Zn2SiO4 (R-3): theory against experiment

Density: expt.: 4 g/cm³ (willemite, specific gravity); 3.9 g/cm³ (willemite); 4.04 g/cm³ (willemite, specific gravity of natural mineral); 4.2 g/cm³ (rhombohedral) | calculated: r2SCAN 4.26 g/cm³; PBEsol 4.25 g/cm³; r2SCAN+rVV10 4.29 g/cm³; r2SCANh 4.28 g/cm³; HSE06 4.22 g/cm³
Band gap: expt.: 5.4 eV (willemite) | calculated: GW (G₀W₀@r2SCAN) 5.94 eV; PBEsol 2.85 eV; BEEF-vdW 2.87 eV; vdW-DF-cx 2.91 eV; LDA 2.99 eV; revPBE 2.78 eV; LAK 3.42 eV; rev-vdW-DF2 2.80 eV; HSE06 4.83 eV; PBE0 5.53 eV; an optimally tuned hybrid with spin-orbit coupling 6.47 eV; HSE06+D3 4.88 eV; B3LYP 4.97 eV; r2SCAN 3.49 eV
Lattice constant a: expt.: 13.96 Å (willemite) | calculated: revPBE+D3 14.04 Å; vdW-DF3-opt2 14.01 Å; BLYP 14.23 Å; AM05 13.99 Å; RPBE 14.27 Å; r2SCAN+D3 13.9 Å; optB86b-vdW 14.02 Å; HSE06 13.99 Å; r2SCAN 13.94 Å; PBE0 13.98 Å; rev-vdW-DF2 14.03 Å; PBE 14.12 Å; LDA 13.79 Å; PBEsol 13.96 Å
Heat capacity at 300 K: expt.: 123.3 J/(mol K) (heat capacity, 298.15 K, evaluated compilation); 29.48 cal/(mol K) (heat capacity, single crystal, 298.15 K); 29.118 cal/(mol K) (heat capacity, willemite, 298 K); 124 J/(mol K) (heat capacity, willemite, 300 K) | calculated: r2SCAN 123.2 J/(K mol Zn2SiO4); first-order quasi-harmonic phonons in HSE06 (with r2SCAN's k-mesh correction) 123.2 J/(K mol Zn2SiO4); r2SCAN, quasi-harmonic to first order, at constant pressure, with the electrons' part, if any 123.2 J/(K mol Zn2SiO4)
Thermal expansion at 300 K: expt.: 3.2 10⁻⁶/K (willemite) | calculated: r2SCAN 0.6 10⁻⁶/K; fully quasi-harmonic phonons in HSE06 (with r2SCAN's k-mesh correction) 1.3 10⁻⁶/K; first-order quasi-harmonic phonons in HSE06 (with r2SCAN's k-mesh correction) 1.3 10⁻⁶/K; r2SCAN, quasi-harmonic to first order 0.5 10⁻⁶/K
Grüneisen parameter at 300 K: expt.: 0.52 (willemite, high-temperature limit, thermal expansion) | calculated: r2SCAN 0.1; r2SCAN, quasi-harmonic to first order 0.09; first-order quasi-harmonic phonons in HSE06 (with r2SCAN's k-mesh correction) 0.22